First-principles data

crystal & symmetry & system & functional & remark & result & lab value \\
\hline
clinopyroxene CaFeGe2O6 & - & - & hybrid DFT (HSE06) & - & maximum absolute site-projected moment within Fe spheres 3.49 μB & ordered moment = 4.4 μB (for Fe, 4 K, neutron powder diffraction) \\
TlAg2NiF8 & P2/m & - & r2SCAN+U & - & magnitude of the Ni quadrupole coupling constant 11.5 MHz; highest nuclear quadrupole resonance frequency of nickel 5.74 MHz & - \\
Cu2MoSe4 & P-42m, No. 111 & Nb_Mo center, growth conditions most conducive to defect formation & r2SCAN+rVV10 with HSE06 band edges & - & formation energy at the VBM for charge state 0 1.08 eV; formation energy at the VBM for charge state -1 1.21 eV & - \\
YFe2B2 & I4/mmm, No. 139 & (001) surface plane, terminated by half a layer of Y, with B beneath & DFT (r2SCAN) & - & mean tensile surface stress (τ_11 + τ_22)/2 0.5 N/m & - \\
InN & F-43m & Si on N's site, in equilibrium with the phases into which the crystal would decompose & r2SCAN with HSE06 band edges & further charges may be stable & formation energy at the VBM for charge state 0 3.48 eV & - \\
PbZr2O6 & P-31m, No. 162 & - & HSE06 with independent particles, at long wavelengths & - & static birefringence Δn (HSE06, IPA) 0.120; static refractive index (HSE06, independent-particle approximation) 2.15 & - \\
YScAl2N4 & C2/m & +3% biaxial strain in the (001) plane & hybrid DFT (HSE06) & - & theoretical lowest direct bandgap 2.630 eV & - \\
Zr2VC3 & Immm, No. 71 & at the lattice parameters of Zr2TiC3 & DFT (LDA) & - & near-Fermi-level density of states (DOS, window half-width ≈ 0.2 eV) 0.402 states/eV per atom & - \\
ordered Ti3In0.5Ga0.5 & Cmmm, No. 65 & - & DFT (r2SCAN) & - & shear modulus G 64 GPa; tensile modulus 161 GPa & - \\
CuZn7Ni8O16 & C2/m, No. 12 & - & r2SCAN+U & - & shear modulus G 83 GPa; tensile modulus 219 GPa & - \\
Ti2Mn2Ir2ZnAl & P-4m2 & - & DFT (r2SCAN) & - & η of the EFG at Mn 0.98; magnitude of the Mn quadrupole coupling constant 4.09 MHz; highest nuclear quadrupole resonance frequency of manganese 1.09 MHz; zz component of the Zn electric-field-gradient tensor in its principal axis system -0.46 ×10²¹ V/m²; η of the EFG at Zn 0.24 & - \\
MnRu2Bi & Fm-3m, No. 225 & - & HISS & - & lowest zone-centre optic mode frequency (negative when imaginary) 178.8 1/cm & - \\